Simulation summary

According to r2SCAN, LiIn3 [I4/mmm] has a share of sunlight that a flat surface absorbs of 18 %, a plasmonic quality −ε1/ε2 at 300 nm of 2.87, a reflectance at 300 nm of 82 %, a transmittance of daylight through a film 10 nm thick of 14 % and a contrast of the reflectance between polarisations at 300 nm of 4 points.

At the r2SCAN+rVV10 level, ordered BeI1.5Br0.5 [P21] shows a formation energy of -0.7 eV per atom.

Experiment gives V2O5 (orthorhombic, Pmmn) a density of 3.35 g/cm³ (theoretical density) and a cohesive energy of 3802 kJ/mol, or 5.629 eV per atom (atomization energy at 0 K). According to r2SCAN+rVV10, beta-V2O5 has a density of 3.87 g/cm³ and a cohesive energy of 5.94 eV/atom.

In experiments on Bi (R-3m) at ambient pressure, the shear modulus is 12.2 GPa (polycrystal, 298 K), the Young's modulus is 31.7 GPa (298 K), the C12 is 24.7 GPa (single crystal, 301 K, adiabatic), the C13 is 24.5 GPa (single crystal, 300 K) and the C33 is 38.1 GPa (single crystal, 300 K). In experiments on Bi (trigonal, R-3m) at ambient pressure, the C11 is 63.5 GPa (single crystal, 293 K, ultrasonic). At the PBEsol level, rhombohedral Bi [R-3m] (at 4 GPa) shows a shear modulus (Hill average) of 22.21 GPa, a Young's modulus (Hill average) of 59.45 GPa, an elastic constant C11 of 101.7 GPa, an elastic constant C12 of 44.25 GPa, an elastic constant C13 of 49.03 GPa and an elastic constant C33 of 70.48 GPa.

Measurements on Lu (P63/mmc) find a resistivity of 76.6 μΩ cm (in the basal plane, 295 K, handbook value), a resistivity of 34 μΩ cm (single crystal, along c, at standard temperature) and an electron–phonon coupling constant of 0.31. At the PBEsol level, hcp Lu shows a lowest optical phonon at the zone centre (negative if imaginary) of 71.93 cm⁻¹, a resistivity from phonons at 300 K (in the basal plane) of 53.49 μΩ cm, a resistivity from phonons at 300 K (along c) of 24.73 μΩ cm, an electron-phonon coupling constant λ of 0.575 and an electrons' mean free path at 300 K of 2.678 nm.

According to PBE, Ta2Os5SiB2 [P4/mbm] has a density of 17.47 g/cm³, an energy above competing phases of -63 meV/atom, a cohesive energy of 8.01 eV/atom and a states at Fermi level of 0.38 per eV per atom.

According to PBE, a H_i⁰ center in Ta4Co2N [Fd-3m] (28-atom simulation cell) has a largest shift of a host atom of 0.085 Å.

At the PET-OMAD-S (machine-learned potential) level, Mg2NiAgSb2 [P-4m2] (remark: doubtful: the cell and its end members may not have kept one structure) shows an energy of mixing from MgNiSb and MgAgSb in the F-43m structure of 0.232 meV/atom.

Experiment gives ZnCO3 (R-3c) a density of 4.42 g/cm³. According to r2SCAN, smithsonite (ZnCO3) [R-3c] has a density of 4.46 g/cm³, an energy above competing phases of -101 meV/atom and a cohesive energy of 5.10 eV/atom.

According to r2SCAN+rVV10, K2Ag2SnS4 [Fddd] has a volume of 26 Å³ per atom.

At the r2SCAN+rVV10 level, OsO2F [Cc] shows a largest altermagnetic splitting of 0.38 eV, a mean altermagnetic splitting of 0.091 eV and a lead of the best altermagnetic order over the best other of 58.5 meV per magnetic atom.

At the PBE level, MgCd2S3 [I-4m2] shows a formation energy of -0.9 eV per atom.